Calculated properties

* Os₃As₂S₄ (P2₁, no. 4): HSE06 calculated min. direct gap 1.08 eV, calculated band gap including spin-orbit coupling 0.88 eV
* AlMg₂AgTe₄ (I4̄, no. 82): HSE06 calculated min. direct gap 2.51 eV
* InHgCuTe₃ (Cc, no. 9): HSE06+D3 calculated min. direct gap 0.74 eV, calculated band gap including spin-orbit coupling 0.52 eV, mass density 6.95 g/cm3, energy relative to competing phases 5 meV atom⁻¹
* YbP₂N₄ (Cc, no. 9): HSE06 calculated min. direct gap 2.96 eV, calculated band gap including spin-orbit coupling 2.34 eV, calculated spin-orbit-corrected direct band-gap energy 2.35 eV
* CoMg₂Cs₃H₉ (C2/m, no. 12): HSE06 calculated min. direct gap 1.43 eV
* Ag₂CeCaCl₈ (P2/m, no. 10): HSE06 calculated min. direct gap 1.32 eV, calculated band gap including spin-orbit coupling 1.24 eV
* Sn₂CaTe₃ (P3̄m1, no. 164): r2SCAN+rVV10 calculated min. direct gap 0.75 eV
* PdAgCl₂F₄ (P1̄, no. 2): HSE06 calculated min. direct gap 1.02 eV
* MoNa₃Cl₆ (P3̄1c, no. 163): HSE06 calculated min. direct gap 4.06 eV
* MnCaRb₂F₆ (Fm3̄m, no. 225): HSE06 calculated min. direct gap 5.41 eV
* BaCuPS4 (I-4): HSE06 calculated min. direct gap 3.26 eV, calculated band gap including spin-orbit coupling 3.14 eV
* ThAgFrS₃ (Cmcm, no. 63): HSE06 calculated min. direct gap 3.34 eV, calculated band gap including spin-orbit coupling 3.28 eV, calculated spin-orbit-corrected direct band-gap energy 3.33 eV
* GaCoSe₃ (Pnma, no. 62): HSE06 calculated min. direct gap 1.66 eV, calculated band gap including spin-orbit coupling 1.52 eV, calculated spin-orbit-corrected direct band-gap energy 1.52 eV
* BaBiSnF7 (P21/c): r²SCAN calculated min. direct gap 4.44 eV
* β-NH₄LiSO₄ (Pna2₁, no. 33): r²SCAN calculated min. direct gap 5.97 eV
* ZnGeAsP (Cc, no. 9): HSE06 calculated min. direct gap 1.68 eV
* Na₃SbTe₃ (P2₁3, no. 198): HSE06 calculated min. direct gap 2.12 eV, calculated band gap including spin-orbit coupling 1.88 eV, calculated spin-orbit-corrected direct band-gap energy 1.89 eV
* cubic perovskite TaKO₃, structure relaxed at the r²SCAN level: G0W0 from r2SCAN calculated min. direct gap 4.60 eV; vs measured: smallest direct gap 4.35 eV (single crystal, spectroscopic ellipsometry)
* BaIrTeO6 (P312): HSE06 calculated min. direct gap 1.80 eV
* Mg₂FeO₅B ludwigite: HSE06 calculated min. direct gap 3.02 eV
* Ag2InGaS4 (I-4): r²SCAN calculated min. direct gap 1.17 eV
* Ti7Ru6Os3Sb4 (R3m): r²SCAN calculated min. direct gap 0.42 eV
* BaZnCO₃F₂ (P6₃/m, no. 176): r²SCAN calculated min. direct gap 5.78 eV
* HfLi₂O₃ (C2/c, no. 15): r²SCAN calculated min. direct gap 5.03 eV, calculated band gap including spin-orbit coupling 4.91 eV
* Cr₂CeCsO₈ (C2/m, no. 12): HSE06 calculated min. direct gap 1.92 eV
* Cu₂CaO₃ (Cmmm, no. 65): GW (G0W0 from r2SCAN) calculated min. direct gap 2.28 eV, quasiparticle weight at the valence band maximum 0.67, renormalisation factor Z at the conduction-band minimum 0.65
* BeCu₂GeS₄ (I4̄2m, no. 121): HSE06 calculated min. direct gap 1.65 eV, calculated band gap including spin-orbit coupling 1.54 eV
* HgLi₂I₄ (I4̄2m, no. 121): HSE06 calculated min. direct gap 3.02 eV, calculated band gap including spin-orbit coupling 2.69 eV, calculated spin-orbit-corrected direct band-gap energy 2.69 eV
* Pd2InF7 (P-1): r²SCAN calculated min. direct gap 1.49 eV
* ZrNiTeO₆ (P3̄1c, no. 163): HSE06 calculated min. direct gap 4.52 eV, calculated band gap including spin-orbit coupling 4.32 eV
* NaBO2 (R-3c): r2SCAN0 calculated min. direct gap 7.20 eV
* Mg₂GeSeBrCl₃ (P3m1, no. 156): HSE06 calculated min. direct gap 3.18 eV, calculated band gap including spin-orbit coupling 2.83 eV